compound & symmetry & system & theory & remark & result & measured \\
\hline
gallium antimonide/Cd₀.₆₂₅Mg₀.₃₇₅S₀.₂₅Se₀.₁₈₇₅Te₀.₅₆₂₅ heterojunction, strained to GaSb (110) & - & - & HSE06 + spin-orbit coupling & this method failed a lab check: barrier for electrons & CBM of Cd₀.₆₂₅Mg₀.₃₇₅S₀.₂₅Se₀.₁₈₇₅Te₀.₅₆₂₅ relative to GaSb -0.059 eV & - \\
SrNi₂Sn₂ & #129 & - & r2SCAN & - & intensity reflection coefficient at 450 nm 41 %; intensity reflection coefficient at 550 nm 47 %; intensity reflection coefficient at 633 nm 59 %; intensity reflection coefficient at 650 nm 60 % & - \\
BaNiCu2 & R-3m & - & optB86b-vdW & - & DOS near EF (about ±0.2 eV) 0.556 states/eV per atom; mean carrier speed at the Fermi energy 4.464 10⁵ m/s & - \\
ZrTi₅Nb₂ & #42 & - & r2SCAN & - & dNN(Ti–Nb) 2.81 Å; nearest-neighbour spacing d(Ti–Ti) 2.84 Å; dNN(Zr–Ti) 2.84 Å & - \\
BaCuP₂O₇ & #2 & for T = 300 K & r2SCAN & - & lattice component of thermal conductivity (κl) 2.1 W/(m·K); isotopically pure κph 2.1 W/(m·K); lattice thermal conductivity at a grain size of 100 nm 1.7 W/(m·K); phonon thermal diffusivity 0.97 mm²/s; CV per unit volume 2.15 MJ/(m³ K); heat-capacity-weighted phonon–phonon linewidth in per cent of frequency 2.4 & - \\
SrEuAg₂Te₂F₂ & #99 & - & r2SCAN & - & Js 0.45 T & - \\
Cu₂Au₄Ga & #139 & - & r2SCAN & - & real permittivity ε′ at 633 nm -11; imaginary permittivity ε″ at 633 nm 11 & - \\
strontium orthotitanate (001) [I4/mmm] on top of silver copper sulfide (010) [Cmcm] & - & - & r²SCAN+rVV10 & - & work of separation (WoS) 0.61 J/m2; shortest film–substrate distance 2.17 Å; interfacial dipole -2.43 eV & - \\
half-Heusler ZrCoSb & #216 & - & HSE06 & - & a 6.029 Å & a = 6.074 Å (300 K, powder XRD) \\
Gd₂SCl₄ & #15 & - & r2SCAN & - & phonon cut-off frequency ν_max 319 cm⁻¹; frequency of the highest longitudinal optical (LO) mode at the Γ point 319 cm⁻¹; phonon band centre 159 cm⁻¹; Debye temperature from the first moment of the phonon density of states 305 K; widest gap in the phonon density of states 14 cm⁻¹; zero-point energy 29.5 meV per atom & - \\
Pt₂SnGe & #59 & - & r2SCAN & - & elastic modulus c11 201 GPa; elastic modulus c12 95.9 GPa; elastic modulus c13 138 GPa; elastic modulus c22 341 GPa; elastic modulus c23 100 GPa; elastic modulus c33 194 GPa & - \\
In₂Te₅ & #87 & free holes & r²SCAN + spin-orbit coupling & The undoped crystal's own electrons and holes change the coefficient by 10 μV/K or more up to 10¹⁸ per cm³ at 900 K, and the second set's often at heavier doping and lower temperature too. Those values hang on the gap, and on giving electrons and holes the same relaxation time. r2SCAN usually makes a gap too narrow. HSE06 gives these bands a gap of 1.45 eV & thermopower S with 1e+18 carriers/cm³ at 900 K 638 uV/K; thermopower S with 1e+19 carriers/cm³ at 900 K 518 uV/K; thermopower S with 1e+20 carriers/cm³ at 900 K 321 uV/K; thermopower S with 1e+21 carriers/cm³ at 900 K 127 uV/K & - \\
Zr₂Nb₂Cr₆CoNi & #10 & - & r²SCAN+rVV10 & - & calculated band gap 0.00 eV & - \\
Ca₃VN₃ & #63 & - & r2SCAN & - & hole mass parallel to the c-axis 0.47 m₀ & - \\
Y₅SbBi₄ & #71 & - & PBEsol & - & calculated band gap 0.00 eV & - \\
InP & - & (Si_{In} + Si_{In}) complex & r2SCAN & - & relative energy of the most stable configuration found at 5.91 Å separation (q = +2, closest pair set to zero) -0.24 eV & - \\
P63/mmc C(0001) on Fd-3m Ge(100) & - & - & r²SCAN+rVV10 & this method failed a lab check: work of separation & work of separation (WoS) 0.234 J/m2 & - \\
WSeS & #187 & electron transport & HSE06 + spin-orbit coupling & - & maximum power factor per unit relaxation time (PF/τ) at 300 K 8.8 ×10¹⁰ W/(m K² s); maximum power factor per unit relaxation time (PF/τ) at 600 K 20 ×10¹⁰ W/(m K² s); maximum power factor per unit relaxation time (PF/τ) at 900 K 36 ×10¹⁰ W/(m K² s) & - \\
BaLaMgTaO₆ & #216 & electron transport & r²SCAN + spin-orbit coupling & The electrons are so heavy that they may hop rather than move in bands, which the calculation assumes & thermopower S with 1e+18 carriers/cm³ at 600 K -894 uV/K; thermopower S with 1e+19 carriers/cm³ at 600 K -696 uV/K; thermopower S with 1e+20 carriers/cm³ at 600 K -498 uV/K; thermopower S with 1e+21 carriers/cm³ at 600 K -299 uV/K & - \\
HfZrIrPd & #216 & - & r2SCAN & - & real permittivity ε′ at 633 nm -7.3; imaginary permittivity ε″ at 633 nm 9.6 & - \\
Zr6RhSb2 & P-62m & - & r2SCAN & - & N(EF) including spin-orbit coupling 0.63 per eV per atom & - \\
KNaCe₂Se₄ & #10 & - & r²SCAN+rVV10 & - & E_above_hull 15 meV per atom; energy of cohesion 4.67 eV per atom; mass per unit volume 4.63 g cm⁻³ & - \\
Sc2SnP & Cmcm & - & r2SCAN & - & per-atom electron population of the occupied Sc(3d) states 1.9; occupied Sc 3d band center relative to the Fermi level -2.11 eV; per-atom electron population of the occupied Sn(5s) states 1.4; occupied Sn 5s band center relative to the Fermi level -7.77 eV; per-atom electron population of the occupied Sn(5p) states 3.1; occupied Sn 5p band center relative to the Fermi level -2.68 eV & - \\
TiNiRhSn & I-4m2 & - & r2SCAN & - & calculated band gap with SOC 0.00 eV & - \\